First-principles data

CsAlBP<sub>2</sub>O<sub>8</sub>(OH) (space group P2<sub>1</sub>/c) was studied in r2SCAN, where its isochoric molar heat capacity at 50 K equals 36 J/(mol K), its isochoric molar heat capacity at 100 K equals 82 J/(mol K), its isochoric molar heat capacity at 200 K equals 164 J/(mol K), its isochoric molar heat capacity at 298 K equals 219 J/(mol K), its isochoric molar heat capacity at 600 K equals 308 J/(mol K) and its isochoric molar heat capacity at 1000 K equals 342 J/(mol K).

the Mn-Ga compound MnGa<sub>4</sub> (space group Im-3m) (under biaxial strain of +2% in the (110) plane) was studied in PBEsol+DMFT (remark: not the ground state), where its electronic heat capacity coefficient equals 18.540 mJ/(mol K²). Measurements on MnGa4 (Im-3m) find a Sommerfeld coefficient of 9.15 mJ/(mol K²) (at low temperatures, by relaxation calorimetry, on several crystals glued together).